Calculated properties

SrAg(SeO3)2 (No. 15), evaluated at temperature T = 300 K by r2SCAN => 50% thermal conductivity accumulation frequency at 100 nm grain size 50 1/cm, 90% thermal conductivity accumulation frequency at 100 nm grain size 141 1/cm
ZrTi4N2 (R-3m) by r2SCAN => interstitial electron count per f.u. 0.02
La2AuCu (No. 31), (110) facet, 7.9 Å thick film by r2SCAN+rVV10 => surface energy γ 1.15 J/m2
LaYAl2 (Amm2), on the lattice of LaYGa2 by optPBE-vdW => DOS near E_F (about ±0.2 eV) 0.948 states/eV per atom, average Fermi velocity 2.227 10⁵ m/s
Er2ZrNi2 (No. 148) by r2SCAN => volume per atom 20.2 Å^3/atom
Sc3GeS2 (No. 71) by r2SCAN => rms displacement of S along the a axis at 298 K 0.075 Å, square root of the b-axis mean-square displacement of S at 298 K 0.074 Å, rms vibrational amplitude of sulfur in the c direction at 298 K 0.074 Å
SrTaTeO6 (P-31c) by r2SCAN => average Sr Bader charge 1.72 e, average Ta Bader charge 2.94 e, average Te Bader charge 2.90 e, average O Bader charge -1.26 e
HfNiAl3 (No. 62) by r2SCAN => Drude plasma energy ħΩ_p 3.27 eV, RMS Fermi velocity 4.19 ×10⁵ m/s, ρ_0 × λ 20.3 ×10⁻¹⁶ Ω m², min. plasma freq. 2.52 eV, largest principal plasma frequency 4.39 eV, resistivity × MFP along the best axis 11.6 ×10⁻¹⁶ Ω m²
LiBSiO4 (No. 82) by optPBE-vdW => volume per atom 9.6 Å^3/atom [experimental value: volume 9.29 Å³/atom (diffraction)]
AgPuO(PO4) (C2/c) by r2SCAN => volume per atom 15.0 Å^3/atom
rocksalt AmTe by HSE06 => calculated spin-resolved band gap (one channel) 2.28 eV
CePS (No. 62) by r2SCAN => Ce-5d N(E_F) per eV per Ce atom 0.027, Ce-4f N(E_F) per eV per Ce atom 0.45, P-3p N(E_F) per eV per P atom 0.011, S-3p N(E_F) per eV per S atom 0.006
Ca2RhHfO6 (No. 14) by r2SCAN => EFG tensor eigenvalue V_zz for Ca -2.12 ×10²¹ V/m², asymmetry parameter η of the Ca EFG tensor 0.22, magnitude of e²qQ/h at the Ca site 2.09 MHz, max. NQR freq. (Ca) 0.445 MHz, EFG tensor eigenvalue V_zz for Rh -15.2 ×10²¹ V/m², asymmetry parameter η of the Rh EFG tensor 0.19
Ru3Co3Ni (No. 107), -1.5% isotropic strain within the (001) plane by r2SCAN (remark: doubtful) => volume per atom 12.1 Å^3/atom
Pd2Pt5Si3 (No. 36) by r2SCAN => Drude plasma energy ħΩ_p 3.44 eV, RMS Fermi velocity 4.18 ×10⁵ m/s, ρ_0 × λ 19.3 ×10⁻¹⁶ Ω m², min. plasma freq. 2.65 eV, largest principal plasma frequency 3.95 eV, resistivity × MFP along the best axis 14.6 ×10⁻¹⁶ Ω m²
amorphous Si63Mg37 oxynitride with 30% N by r2SCAN+rVV10 (remark: a learned potential made the glass) => mass density (ρ) 2.81 g/cm3
VCrNiIr (No. 47) by r2SCAN with spin–orbit coupling => V orbital magnetic moment (spin quantization axis along a) 0.002 μB, Cr orbital magnetic moment (spin quantization axis along a) 0.019 μB, Ni orbital magnetic moment (spin quantization axis along a) 0.000 μB, orbital magnetic moment of vanadium with spins along the b axis -0.017 μB
TaNi4 (No. 166) by r2SCAN+rVV10 => magnetic moment 0.48 μ_B/atom
Sr3RuN3 (No. 63) by r2SCAN shifted to the HSE06 gap => n_∞ 2.94, ε_∞ 8.67, index of refraction at 589 nm 2.22, birefringence in the long-wavelength limit 0.453, refractive-index anisotropy at 589 nm 0.147, direct absorption edge (α = 1 μm⁻¹) 1.04 eV
FeVAsO6 (No. 102) by r2SCAN+U => As 4p electron count per atom (filled states) 1.1, DOS-weighted average of E − E_VBM over occupied As 4p states -6.28 eV, O 2p electron count per atom (filled states) 5.0, DOS-weighted average of E − E_VBM over occupied O 2p states -3.38 eV
Rb4MnF6 (No. 167) by r2SCAN+U => shear modulus μ 16.1 GPa, E-modulus 41.1 GPa, Poisson's ratio (μ) 0.28, calculated density 3.97 g/cm3, bulk modulus 30.8 GPa, elastic anisotropy index Aᵁ 0.24
Mn2Sn(PO4)3 (No. 167) by HSE06 => calculated spin-resolved band gap (one channel) 4.46 eV
RbKBrI (No. 123), +1.6% biaxial strain parallel to (110), zero out-of-plane strain by PBEsol => calculated minimum direct band gap 3.926 eV
InVCl2F (No. 123) by HSE06 => maximum absolute local magnetic moment on V (atomic-sphere integration) 2.21 μB